At the a Pourbaix diagram (r2SCAN, with tabulated energies of ions and oxides) level, orthorhombic CoTe2 (space group Pnnm) shows a largest share of its atoms other than O and H that dissolve or leave as gas at pH 0 from −0.2 to 0.2 V of 33 %, a volume of the solids with oxygen that it turns into where it is least stable at pH 0 from −0.2 to 0.2 V, over its own of 0.00 and a largest driving force to decompose in water at pH 0 from −0.2 to 0.2 V of 0.30 eV per atom.